We ran r²SCAN+rVV10 on Ba3Ag2Zn2Sb4 [P-3m1] and found that its density of states at the Fermi level with spin-orbit coupling is 0.04 per eV per atom. When mcconnellite (copper(I) chromite) is calculated with GW (G0W0 from r²SCAN), the Z_VBM is 0.68 and the quasiparticle weight at the conduction band minimum is 0.71. We ran r²SCAN with HSE06 band edges on TiRe on β-Ga2O3(100) (remark: this method failed its lab check) and found that its Schottky barrier to the conduction band is 0.71 eV and its Schottky barrier to the valence band is 3.47 eV. We ran r2SCAN on Y3ScZn8 [R3m] and found that its product of resistivity and electron mean free path along the least favourable axis is 18.7 ×10⁻¹⁶ Ω m². We ran PBE+D3 on B2 zirconium cobalt [Pm-3m] and found that its formation enthalpy is -0.32 eV atom⁻¹. In the lab, it shows a formation enthalpy of -71.6 kJ/mol (298 K, direct synthesis calorimetry). When Sm3Fe2Ge7 [Cmmm] is calculated with r2SCAN, the mean energy for a set of vacant lattice sites is 0.63 eV. We ran r²SCAN + SOC on InMo3Se3 [P63/m] (remark: The undoped crystal's own electrons and holes change the coefficient by 10 μV/K or more up to 10²⁰ per cm³ at 300 K, up to 10²⁰ at 600 K and up to 10²⁰ at 900 K, and the second set's often at heavier doping and lower temperature too. Those values, of which some even have their sign reversed, hang on the overlap, and on giving electrons and holes the same relaxation time. r2SCAN can close a real gap. HSE06 gives these bands no gap) and found that its Seebeck coefficient S of the undoped material at 300 K is 11 uV/K, its Seebeck coefficient S of the undoped material at 600 K is 1 uV/K and its Seebeck coefficient S of the undoped material at 900 K is -4 uV/K. We ran r2SCAN on Zr10Ir3Pt3 [P-62m] and found that its bare conduction-electron plasma energy E_p is 2.94 eV, its lowest principal unscreened plasma frequency is 2.16 eV, its energy of the lowest plasmon mode is 14.22 eV, its solar energy absorption of an opaque layer is 42 %, its daylight transmittance of a 10 nm film is 20 % and its spectral width of the indefinite-permittivity range is 0.00 eV. We ran OFR2 on Bi5S8 [F-43m] (remark: doubtful: the cell's symmetry or starting geometry may have kept it from a lower structure) and found that its density of states N(E) averaged over approximately E_F ± 0.4 eV is 0.335 states/eV per atom. When a N atom occupying a S lattice site in Y2ScInS6 [R3] (site 9b at 0.04 0.68 0.27) is calculated with DD-RSH-CAM, the transition level ε(1+/1−) measured from the VBM is 1.43 eV and the transition level ε(1+/1−) measured down from the CBM is 1.65 eV. We ran r2SCAN on LaYS3 [Pnma] (at 300 K) and found that its phonon frequency below which 50% of the heat is carried is 54 cm⁻¹ and its phonon frequency below which 90% of the heat is carried is 141 cm⁻¹. We ran HSE06 on K2AgMgBr5 [Cmc21] and found that its calculated band-gap energy is 4.14 eV.